Calculated properties

With r2SCAN+rVV10 with HSE06 band edges, we obtain for Sm incorporated on the Cd sublattice (SmCd) in spinel CdSc2Se4 (optimal growth conditions for forming the defect) a formation energy at the VBM for charge state +1 of -0.06 eV and a formation energy at the VBM for charge state 0 of 1.28 eV.
In experiments on Lu2(CN2)3 (R-3c), the volume is 15.13 Å³/atom (293 K, diffraction). Calculations on Lu2(CN2)3 (lutetium carbodiimide) (space group R-3c) with r2SCAN yield an average volume per atom of 15.2 Å³/atom.
With r2SCAN+rVV10, we obtain for Rb2PdBrCl3 (space group Amm2) an E(VB) − E(VB−1) of 0.09 eV.
Calculations on a N self-interstitial (N_{i}) in alpha-triphosphorus pentanitride (space group C2/c) (host decomposition products as atomic reservoirs) with r2SCAN with HSE06 band edges (remark: further charges may be stable) yield a defect formation energy E^f for a mid-gap Fermi level of 4.34 eV.
Calculations on Bi3SbSe2Te4 (space group Pm) with PBEsol+D3(BJ) yield a ΔH_mix relative to Sb2SeTe2 (R-3m) and Bi2SeTe2 (R-3m) of 1.717 meV atom⁻¹.
With SevenNet-0 (machine-learned potential), we obtain for Ge5Si8C (space group R3m) an E_form of 0.16 eV per atom.
With r2SCAN shifted to the HSE06 gap, we obtain for FrLiF2 (space group C2/c) a photon energy hν at the 1 per micron onset of direct absorption of 7.73 eV, a theoretical offset of the absorption onset above the band gap of 0.10 eV, a photon energy hν at the 10 per micron onset of direct absorption of 8.74 eV, an absorption coefficient at 589 nm from direct transitions of 0.00 per μm and a theoretical maximum power conversion efficiency of a 0.5 μm thick solar cell from direct absorption of 0.0 %.
Calculations on Sr2Rh4GeAs3 (space group P-4m2) with r2SCAN yield a D(E_F) of 0.49 per eV per atom.